DFT results

DFT-r2SCAN run on α-SrSiO3 (space group C2/c) finished: average atomic volume at 300 K = 15.11 Å³ per atom, density at 300 K = 3.60 g cm⁻³, bulk modulus without zero-point or thermal effects = 78 GPa, bulk modulus B at 0 K = 76 GPa, bulk modulus B at 300 K = 74 GPa, isobaric heat capacity at 300 K = 88.5 J/(mol K); vs observed: volume = 14.87 Å³/atom (293 K, diffraction), density = 3.65 g/cm³ (monoclinic), heat capacity = 21.16 cal/(mol K) (298 K); SrSiO3 (Pm-3m): bulk modulus = 211 GPa (diamond-anvil cell P-V data)
DFT-r2SCAN run on columbite copper(II) niobate (CuNb2O6) finished: average atomic volume at 300 K = 11.40 Å³ per atom, density at 300 K = 5.59 g cm⁻³, bulk modulus without zero-point or thermal effects = 132 GPa, bulk modulus B at 0 K = 126 GPa, bulk modulus B at 300 K = 120 GPa, isobaric heat capacity at 300 K = 171.0 J/(mol K); vs observed: volume = 11.26 Å³/atom (diffraction); CuNb2O6 (phase not stated): density = 5.6 g/cm³
DFT-r2SCAN run on triclinic barium hexatitanate (BaTi6O13) (space group P-1) finished: average atomic volume at 300 K = 11.65 Å³ per atom, density at 300 K = 4.51 g cm⁻³, bulk modulus without zero-point or thermal effects = 136 GPa, bulk modulus B at 0 K = 132 GPa, bulk modulus B at 300 K = 128 GPa, isobaric heat capacity at 300 K = 380 J/(mol K); vs observed: volume = 11.44 Å³/atom (diffraction)
DFT-r2SCAN run on Ti2ZnN (space group P63/mmc) finished: average atomic volume at 300 K = 13.14 Å³ per atom, density at 300 K = 5.53 g cm⁻³, bulk modulus without zero-point or thermal effects = 152 GPa, bulk modulus B at 0 K = 148 GPa, bulk modulus B at 300 K = 146 GPa, isobaric heat capacity at 300 K = 84.0 J/(mol K)
DFT-r2SCAN run on eulytite-type bismuth orthogermanate (Bi4Ge3O12) finished: average atomic volume at 300 K = 15.57 Å³ per atom, density at 300 K = 6.99 g cm⁻³, bulk modulus without zero-point or thermal effects = 58 GPa, bulk modulus B at 0 K = 56 GPa, bulk modulus B at 300 K = 54 GPa, isobaric heat capacity at 300 K = 372 J/(mol K); vs observed: volume = 15.22 Å³/atom (diffraction), density = 7.1 g/cm³ (single crystal), heat capacity = 374 J/(mol K) (eulytine, single crystal, 300 K)
r²SCAN+rVV10 run on 3R-tungsten(IV) sulfide (WS2) finished: average atomic volume at 300 K = 18.26 Å³ per atom, density at 300 K = 7.52 g cm⁻³, bulk modulus without zero-point or thermal effects = 39 GPa, bulk modulus B at 0 K = 37 GPa, bulk modulus B at 300 K = 36 GPa, isobaric heat capacity at 300 K = 63.3 J/(mol K); vs observed: volume = 17.74 Å³/atom (diffraction), density = 7.73 g/cm³ (3R); WS2 (C7, P63/mmc): heat capacity = 63.5 J/(mol K) (298.15 K); WS2 (P63/mmc): bulk modulus = 61 GPa
DFT-r2SCAN run on rhombohedral BaAl2O7B2 (space group R32) finished: average atomic volume at 300 K = 14.93 Å³ per atom, density at 300 K = 3.01 g cm⁻³, bulk modulus without zero-point or thermal effects = 97 GPa, bulk modulus B at 0 K = 94 GPa, bulk modulus B at 300 K = 95 GPa, isobaric heat capacity at 300 K = 188 J/(mol K)
r²SCAN+rVV10 run on cubic In4As3P (space group P-43m) finished: average atomic volume at 300 K = 27.59 Å³ per atom, density at 300 K = 5.38 g cm⁻³, bulk modulus without zero-point or thermal effects = 63 GPa, bulk modulus B at 0 K = 62 GPa, bulk modulus B at 300 K = 61 GPa, isobaric heat capacity at 300 K = 188.0 J/(mol K)
DFT-r2SCAN run on tetragonal AlInP2 (space group P-4m2) finished: average atomic volume at 300 K = 23.11 Å³ per atom, density at 300 K = 3.66 g cm⁻³, bulk modulus without zero-point or thermal effects = 79 GPa, bulk modulus B at 0 K = 78 GPa, bulk modulus B at 300 K = 77 GPa, isobaric heat capacity at 300 K = 86.8 J/(mol K)
DFT-r2SCAN run on triclinic ZrHf3O8 (space group P1) finished: average atomic volume at 300 K = 11.30 Å³ per atom, density at 300 K = 9.24 g cm⁻³, bulk modulus without zero-point or thermal effects = 219 GPa, bulk modulus B at 0 K = 212 GPa, bulk modulus B at 300 K = 207 GPa, isobaric heat capacity at 300 K = 229 J/(mol K)
DFT-r2SCAN run on 3R-calcium disilicide (CaSi2) finished: average atomic volume at 300 K = 22.65 Å³ per atom, density at 300 K = 2.35 g cm⁻³, bulk modulus without zero-point or thermal effects = 66 GPa, bulk modulus B at 0 K = 65 GPa, bulk modulus B at 300 K = 64 GPa, isobaric heat capacity at 300 K = 66.6 J/(mol K); vs observed: CaSi2 (C12, R-3m): density = 2.5 g/cm³; CaSi2 (P-3m1): volume = 22.25 Å³/atom (diffraction)
DFT-r2SCAN run on tetragonal Au2SrO4 (space group I4_1/a) finished: average atomic volume at 300 K = 14.20 Å³ per atom, density at 300 K = 9.11 g cm⁻³, bulk modulus without zero-point or thermal effects = 105 GPa, bulk modulus B at 0 K = 102 GPa, bulk modulus B at 300 K = 100 GPa, isobaric heat capacity at 300 K = 139.3 J/(mol K); vs observed: volume = 13.88 Å³/atom (diffraction)
DFT-r2SCAN run on monoclinic Al3ScN4 (space group Cm) finished: average atomic volume at 300 K = 11.44 Å³ per atom, density at 300 K = 3.30 g cm⁻³, bulk modulus without zero-point or thermal effects = 186 GPa, bulk modulus B at 0 K = 181 GPa, bulk modulus B at 300 K = 181 GPa, isobaric heat capacity at 300 K = 129.6 J/(mol K)
DFT-r2SCAN run on orthorhombic Sn3Fe2Mn (space group Cmmm) finished: average atomic volume at 300 K = 19.02 Å³ per atom, density at 300 K = 7.60 g cm⁻³, bulk modulus without zero-point or thermal effects = 72 GPa, bulk modulus B at 0 K = 71 GPa, bulk modulus B at 300 K = 67 GPa, isobaric heat capacity at 300 K = 148.2 J/(mol K)
DFT-r2SCAN run on B20 iron monogermanide (FeGe) (space group P2_13) finished: average atomic volume at 300 K = 13.42 Å³ per atom, density at 300 K = 7.95 g cm⁻³, bulk modulus without zero-point or thermal effects = 106 GPa, bulk modulus B at 0 K = 104 GPa, bulk modulus B at 300 K = 100 GPa, isobaric heat capacity at 300 K = 48.8 J/(mol K); vs observed: volume = 12.89 Å³/atom (diffraction), bulk modulus = 130 GPa (cubic B20, 295 K, high-pressure synchrotron powder diffraction), heat capacity = 51.7 J/(mol K) (cubic B20, single crystal, 298 K, heat-pulse calorimetry)
r²SCAN+U run on hexagonal Mo3Ni2O8 (space group P6_3mc) finished: average atomic volume at 300 K = 11.02 Å³ per atom, density at 300 K = 6.18 g cm⁻³, bulk modulus without zero-point or thermal effects = 190 GPa, bulk modulus B at 0 K = 184 GPa, bulk modulus B at 300 K = 183 GPa, isobaric heat capacity at 300 K = 239 J/(mol K)
DFT-r2SCAN run on orthorhombic ZrGd2O5 (space group Cmcm) finished: average atomic volume at 300 K = 16.28 Å³ per atom, density at 300 K = 6.19 g cm⁻³, bulk modulus without zero-point or thermal effects = 144 GPa, bulk modulus B at 0 K = 142 GPa, bulk modulus B at 300 K = 141 GPa, isobaric heat capacity at 300 K = 162.4 J/(mol K)
DFT-r2SCAN run on Ruddlesden-Popper distrontium titanate (Sr2TiO4) (space group I4/mmm) finished: average atomic volume at 300 K = 13.78 Å³ per atom, density at 300 K = 4.94 g cm⁻³, bulk modulus without zero-point or thermal effects = 139 GPa, bulk modulus B at 0 K = 135 GPa, bulk modulus B at 300 K = 131 GPa, isobaric heat capacity at 300 K = 146.3 J/(mol K); vs observed: volume = 13.58 Å³/atom (diffraction), density = 4.7 g/cm³, heat capacity = 34.34 cal/(mol K) (298 K)
DFT-r2SCAN run on BaGa2B2O7 (space group Cmcm) finished: average atomic volume at 300 K = 12.51 Å³ per atom, density at 300 K = 4.54 g cm⁻³, bulk modulus without zero-point or thermal effects = 86 GPa, bulk modulus B at 0 K = 84 GPa, bulk modulus B at 300 K = 83 GPa, isobaric heat capacity at 300 K = 199 J/(mol K); vs observed: volume = 12.36 Å³/atom (diffraction)
r²SCAN+rVV10 run on zinc-blende GaSb (space group F-43m) finished: average atomic volume at 300 K = 28.62 Å³ per atom, density at 300 K = 5.55 g cm⁻³, bulk modulus without zero-point or thermal effects = 56 GPa, bulk modulus B at 0 K = 55 GPa, bulk modulus B at 300 K = 54 GPa, isobaric heat capacity at 300 K = 47.6 J/(mol K); vs observed: density = 5.65 g/cm³ (sphalerite, X-ray density), bulk modulus = 57.92 GPa, heat capacity = 48 J/(mol K)
DFT-r2SCAN run on orthorhombic HfCa2O4 (space group Pbam) finished: average atomic volume at 300 K = 13.27 Å³ per atom, density at 300 K = 5.77 g cm⁻³, bulk modulus without zero-point or thermal effects = 134 GPa, bulk modulus B at 0 K = 131 GPa, bulk modulus B at 300 K = 128 GPa, isobaric heat capacity at 300 K = 142.1 J/(mol K)
DFT-r2SCAN run on orthorhombic tungsten digermanide (WGe2) (space group Pnma) finished: average atomic volume at 300 K = 15.85 Å³ per atom, density at 300 K = 11.49 g cm⁻³, bulk modulus without zero-point or thermal effects = 183 GPa, bulk modulus B at 0 K = 181 GPa, bulk modulus B at 300 K = 177 GPa, isobaric heat capacity at 300 K = 70.5 J/(mol K); vs observed: WGe2 (MoSi2 type, I4/mmm): density = 12.1 g/cm³ (X-ray density, Ge-rich limit of homogeneity range, X-ray powder diffraction)
r²SCAN+U run on YCoO3 (space group Pnma) finished: average atomic volume at 300 K = 10.36 Å³ per atom, density at 300 K = 6.28 g cm⁻³, bulk modulus without zero-point or thermal effects = 219 GPa, bulk modulus B at 0 K = 213 GPa, bulk modulus B at 300 K = 210 GPa, isobaric heat capacity at 300 K = 94.0 J/(mol K)
r²SCAN+rVV10 run on trigonal CdHgTe2 (space group P3m1) finished: average atomic volume at 300 K = 34.84 Å³ per atom, density at 300 K = 6.77 g cm⁻³, bulk modulus without zero-point or thermal effects = 43 GPa, bulk modulus B at 0 K = 42 GPa, bulk modulus B at 300 K = 42 GPa, isobaric heat capacity at 300 K = 98.0 J/(mol K)
r²SCAN+rVV10 run on 3R-gallium monoselenide (GaSe) finished: average atomic volume at 300 K = 24.76 Å³ per atom, density at 300 K = 4.99 g cm⁻³, bulk modulus without zero-point or thermal effects = 26 GPa, bulk modulus B at 0 K = 25 GPa, bulk modulus B at 300 K = 24 GPa, isobaric heat capacity at 300 K = 47.2 J/(mol K); vs observed: GaSe (P-6m2): bulk modulus = 35.5 GPa (synchrotron X-ray diffraction in a diamond anvil cell); GaSe (P63/mmc): volume = 24.13 Å³/atom (diffraction); GaSe (hexagonal (lamellar)): density = 5.01 g/cm³; GaSe (phase not stated): heat capacity = 11.594 cal/(mol K) (298 K)
DFT-r2SCAN run on cubic GGG (Gd3Ga5O12) (space group Ia-3d) finished: average atomic volume at 300 K = 11.97 Å³ per atom, density at 300 K = 7.02 g cm⁻³, bulk modulus without zero-point or thermal effects = 174 GPa, bulk modulus B at 0 K = 169 GPa, bulk modulus B at 300 K = 167 GPa, isobaric heat capacity at 300 K = 390 J/(mol K); vs observed: volume = 11.87 Å³/atom (diffraction), density = 7.02 g/cm³ (garnet), bulk modulus = 172 GPa (garnet, single crystal, 298 K, from single-crystal stiffnesses), heat capacity = 384 J/(mol K) (garnet, single crystal)
DFT-r2SCAN run on cubic AgCu7 (space group Fm-3m) finished: average atomic volume at 300 K = 12.43 Å³ per atom, density at 300 K = 9.23 g cm⁻³, bulk modulus without zero-point or thermal effects = 151 GPa, bulk modulus B at 0 K = 148 GPa, bulk modulus B at 300 K = 141 GPa, isobaric heat capacity at 300 K = 197.6 J/(mol K)
DFT-r2SCAN run on orthorhombic Ti3GeO8 (space group C222) finished: average atomic volume at 300 K = 11.28 Å³ per atom, density at 300 K = 4.22 g cm⁻³, bulk modulus without zero-point or thermal effects = 196 GPa, bulk modulus B at 0 K = 192 GPa, bulk modulus B at 300 K = 191 GPa, isobaric heat capacity at 300 K = 220 J/(mol K)
DFT-r2SCAN run on Ba3Sc4O9 (space group R-3) finished: average atomic volume at 300 K = 14.59 Å³ per atom, density at 300 K = 5.23 g cm⁻³, bulk modulus without zero-point or thermal effects = 132 GPa, bulk modulus B at 0 K = 128 GPa, bulk modulus B at 300 K = 126 GPa, isobaric heat capacity at 300 K = 334 J/(mol K)
DFT-r2SCAN run on w-indium mononitride (InN) finished: average atomic volume at 300 K = 15.71 Å³ per atom, density at 300 K = 6.81 g cm⁻³, bulk modulus without zero-point or thermal effects = 140 GPa, bulk modulus B at 0 K = 137 GPa, bulk modulus B at 300 K = 136 GPa, isobaric heat capacity at 300 K = 39.2 J/(mol K); vs observed: volume = 15.39 Å³/atom (diffraction), density = 6.88 g/cm³, bulk modulus = 139 GPa (wurtzite, X-ray), heat capacity = 41.8 J/(mol K) (wurtzite, 300 K)
r²SCAN+rVV10 run on β-gallium monosulfide (GaS) finished: average atomic volume at 300 K = 21.75 Å³ per atom, density at 300 K = 3.89 g cm⁻³, bulk modulus without zero-point or thermal effects = 27 GPa, bulk modulus B at 0 K = 26 GPa, bulk modulus B at 300 K = 24 GPa, isobaric heat capacity at 300 K = 44.8 J/(mol K); vs observed: volume = 21.57 Å³/atom (diffraction), density = 3.86 g/cm³ (hexagonal (lamellar)), bulk modulus = 37 GPa, heat capacity = 10.998 cal/(mol K) (298 K)
r²SCAN+rVV10 run on trigonal tungsten sulfide selenide (WSeS) (space group P-3m1) finished: average atomic volume at 300 K = 19.51 Å³ per atom, density at 300 K = 8.36 g cm⁻³, bulk modulus without zero-point or thermal effects = 40 GPa, bulk modulus B at 0 K = 39 GPa, bulk modulus B at 300 K = 37 GPa, isobaric heat capacity at 300 K = 66.6 J/(mol K)